First-principles data

r2SCAN + spin-orbit coupling gives SrCa2Te3 in P-3m1 a Seebeck coefficient S_a of the undoped material at 900 K of -253 μV K⁻¹ and an intrinsic Seebeck coefficient along the c axis at 900 K of -270 μV K⁻¹.
DFT-r2SCAN gives CuPdTeO6 in C2/c (at 300 K) a third-order force as a percentage of the second-order force for classical thermal displacements of 13, a % of heat-carrying phonon scattering from 4ph processes of 12 and a tunnelling contribution as a percentage of thermal conductivity of 3.
r2SCAN+rVV10 gives SnAu2CaS4 in I222, No. 23 a m_dh* of 0.80 m_0, an effective valence band density of states (300 K) of 1.8e+19 cm⁻³ and an energy separation between the two highest valence bands of 0.89 eV.
r2SCAN+rVV10 predicts that Pb4BaS5 in Immm, No. 71 has a hole effective mass along [010] of 0.21 m_0, an effective hole mass parallel to a of 0.39 m_0 and a m_h* along c of 0.48 m_0.
DFT-r2SCAN gives DyAuIn in P-62m an unscreened plasma energy ħω_pl of 3.4 eV, a square root of the mean-square Fermi velocity of 0.56 ×10⁶ m/s, a total DOS at the Fermi level (both spins) of 0.32 per eV per atom, an electron-phonon coupling strength of 0.30, a transport e-ph coupling strength (λ_tr) of 0.41 and a phonon energy ħω where cumulative λ_tr(ω) reaches λ_tr/2 of 7.5 meV.
DFT-r2SCAN predicts that Pt15MoMg4 in P4/mmm, No. 123 has a computed band-gap energy (incl. SOC) of 0.00 eV.
r2SCAN + spin-orbit coupling gives electrons in SrSnS2 in P21/c a Seebeck coefficient at 600 K and a carrier concentration of 1e+18 cm⁻³ of -568 μV K⁻¹, a Seebeck coefficient at 600 K and a carrier concentration of 1e+19 cm⁻³ of -372 μV K⁻¹, a Seebeck coefficient at 600 K and a carrier concentration of 1e+20 cm⁻³ of -190 μV K⁻¹ and a Seebeck coefficient at 600 K and a carrier concentration of 1e+21 cm⁻³ of -63 μV K⁻¹.
r2SCAN+rVV10 gives Al(100)/AlN(10-10), coincidence cell 2 a smallest cross-interface atomic separation of 1.89 Å and an interface dipole of 0.569 eV.
PBEsol+D3 gives rutile stannic oxide (+1.5% shear strain between [110] and [001]) a computed smallest valence-to-conduction band gap at the same k-point of 0.396 eV. In experiments on SnO2 (P42/mnm), the band gap is 3.6 eV (n-type).
DFT-r2SCAN gives MgAg2Zn2 in P4/mbm an electric field gradient (EFG) V_zz at magnesium nuclei of 0.30 ×10²¹ V/m², a magnesium electric field gradient (EFG) asymmetry parameter of 0.00, an absolute value of the nuclear quadrupole coupling constant of magnesium of 1.43 MHz, a highest pure quadrupole resonance frequency of magnesium of 0.429 MHz, an electric field gradient (EFG) V_zz at silver nuclei of -4.05 ×10²¹ V/m² and a silver electric field gradient (EFG) asymmetry parameter of 0.96.
DFT-r2SCAN gives Ga4Ti2Er in I4/mmm, No. 139 an average volume per atom of 17 Å3/atom. As measured, it has a volume of 17.57 Å³/atom (diffraction).
DFT-r2SCAN predicts that Ag3PbF7 in Cm has an avg. Bader vol. (Ag) of 19.0 Å^3, an avg. Bader vol. (Pb) of 12.8 Å^3 and an avg. Bader vol. (F) of 13.3 Å^3.
DFT-HSE06 predicts that NaLiSn2I6 in R3 has a computed smallest valence-to-conduction band gap at the same k-point of 2.497 eV, a reciprocal of the direction-averaged inverse hole effective mass of 0.457 m_0, an isotropic shear modulus μ (Hill approximation) of 4.32 GPa, a Hill Young's modulus E_H of 11.01 GPa, an elastic constant C11 of 13.69 GPa and an elastic constant C12 of 6.45 GPa.
HSE06 + spin-orbit coupling predicts that hole transport in BaWO4 (barium tungstate) in Cmcm, No. 63 has a Seebeck coefficient at 600 K and a carrier concentration of 1e+18 cm⁻³ of 839 μV K⁻¹, a Seebeck coefficient at 600 K and a carrier concentration of 1e+19 cm⁻³ of 641 μV K⁻¹, a Seebeck coefficient at 600 K and a carrier concentration of 1e+20 cm⁻³ of 443 μV K⁻¹ and a Seebeck coefficient at 600 K and a carrier concentration of 1e+21 cm⁻³ of 249 μV K⁻¹.
HISS predicts that stannite-type ZnCu2GeTe4 (+0.75% uniaxial strain along [100]) has a computed smallest valence-to-conduction band gap at the same k-point of 0.915 eV, a strain energy of 0.229 meV/atom and an applied uniaxial stress (σ > 0 for tension) of 0.366 GPa.
DFT-r2SCAN gives TaVNiIr in Pmmm a plasma frequency ω_p of 4.69 eV, a root-mean-square Fermi velocity of 4.58 ×10⁵ m/s, a ρλ of 10.9 ×10⁻¹⁶ Ω m², a min. plasma freq. of 4.46 eV, a maximum Drude plasma frequency of 4.97 eV and an electrical resistivity times electron mean free path (ρ·λ) for transport along the best axis of 9.99 ×10⁻¹⁶ Ω m².
DFT-r2SCAN predicts that K2YF5 in Cmcm has a D_calc of 2.47 g/cm³, an energy relative to competing phases of 82 meV/atom and a cohesive energy E_c of 4.96 eV atom⁻¹. In the lab, K2YF5 (phase not stated) shows a density of 3.1 g/cm³.
r2SCAN+rVV10 shifted to the HSE06 gap gives CrPTeS3 in C2/m, No. 12 an index of refraction for c-polarized light (589 nm) of 2.76, a refractive index n at 3° from [010] (λ = 589 nm) of 3.42 and a refractive index n for 589 nm light polarised nearly normal to the b–c plane of 3.74.
DFT-r2SCAN gives TiAs2O7 (titanium pyroarsenate) in C2/c, No. 15 an avg. Bader vol. (Ti) of 6.8 Å^3, an avg. Bader vol. (As) of 7.5 Å^3 and an avg. Bader vol. (O) of 14.9 Å^3.
DFT-HSE06 gives As on C's site next to Si on C's site in C in Fd-3m a net spin moment at charge +1 of 0 μ_B and a net spin moment at charge -1 of 0 μ_B.
AMSET without the carriers' screening of phonons (r2SCAN's bands fitted to HSE06's, with spin-orbit coupling) gives CdI2-type tin(IV) selenide (temperature: 600, bands: hse06, carriers: electrons, doping: 19) an n-type Seebeck coefficient S (10¹⁹ cm⁻³, 600 K, AMSET) of -381 μV K⁻¹, a maximum n-type power factor at 600 K (AMSET) of 24.8 μW/(cm K²), a (S²σ)_max along the best-performing axis (n-type, T = 600 K, AMSET) of 28.9 μW/(cm K²), an n-type power factor anisotropy at 600 K (AMSET, best-axis peak over worst-axis value at the same doping) of 1.8 and a maximum n-type thermoelectric figure of merit at 600 K for an assumed κ_L of 0.89.
r2SCAN+rVV10 predicts that GeMoO2 in R-3m, No. 166 has an average volume per atom of 12 Å3/atom.
PET-OMat-S (machine-learned potential) predicts that PtY5Te4 in I4/mmm, No. 139 has an isotropic shear modulus μ (Hill approximation) of 27.42 GPa, a Hill Young's modulus E_H of 71.28 GPa, an elastic constant C11 of 93.73 GPa, an elastic constant C12 of 59.63 GPa, an elastic constant C13 of 35.57 GPa and an elastic constant C33 of 89.22 GPa.
DFT-HSE06 predicts that AuIn5S4Se4 in P-42m (on the lattice of AgIn5S4Se4) has a computed smallest valence-to-conduction band gap at the same k-point of 1.083 eV.